Simulation summary

- CuSnP [P-6m2]: DFT-r2SCAN V/N 19 Å3/atom
- Cu2Zn0.25Fe0.75GeS4 [I-42m], randomly mixed alloy: DFT-r2SCAN V/N 18 Å3/atom
- EuGaAl3 [I4mm]: DFT-r2SCAN V/N 20 Å3/atom
- RbK2P [P4/mmm], P4/mmm order with 67% unlike pairs: DFT-PBEsol V/N 35 Å3/atom
- Ba2PoTe [P4/mmm]: DFT-HSE06 V/N 45 Å3/atom
- Y2VIr3 [R-3m]: optPBE-vdW V/N 18 Å3/atom
- HfTi4N6 [Cmcm]: DFT-r2SCAN V/N 10 Å3/atom
- TiFe4Si3 [P4/mmm]: DFT-r2SCAN V/N 11 Å3/atom
- ZrNi5 [Cmmm]: r²SCAN+SOC V/N 12 Å3/atom
- C11H14N2OS [P-1]: r²SCAN+rVV10 V/N 9 Å3/atom
- C7H6Cu2I2N2 [P21/c]: r²SCAN+rVV10 V/N 13 Å3/atom
- α-PbO2 [Pbcn], uniaxial strain ∥ [100]: -2.4%: BEEF-vdW V/N 15 Å3/atom [expt.: unstrained PbO2 (Pbcn): volume = 13.49 Å³/atom (diffraction)]
- BaRuN3 [Pmc21]: vdW-DF-cx V/N 17 Å3/atom
- fergusonite LuNbO4: DFT-r2SCAN V/N 12 Å3/atom
- CuPt-type PtAg: DFT-PBEsol V/N 16 Å3/atom
- HfZrCuSi4 [Cmcm]: DFT-r2SCAN V/N 16 Å3/atom
- Co2NiGe2 [R3m], uniaxial strain ∥ [11-20]: -0.8%: DFT-PBEsol V/N 12 Å3/atom
- Mn3AlTe6 [Pm], at 4.5 GPa: SevenNet-0 (machine-learned potential) V/N 22 Å3/atom
- Ni2PdSi [Cmcm]: DFT-r2SCAN V/N 12 Å3/atom
- Cs2Te [I-42d]: r²SCAN+rVV10 V/N 61 Å3/atom
- Mo3N2 [R-3m]: DFT-r2SCAN V/N 11 Å3/atom
- CoIrGa2 [Fm-3m]: DFT-r2SCAN V/N 13 Å3/atom
- zinc-blende AlN, +2% (001) biaxial strain: MEAM (force field) V/N 10 Å3/atom [expt.: unstrained AlN (P63mc): volume = 10.43 Å³/atom (diffraction)]
- In4N3P [P3m1]: HSEsol+SOC V/N 17 Å3/atom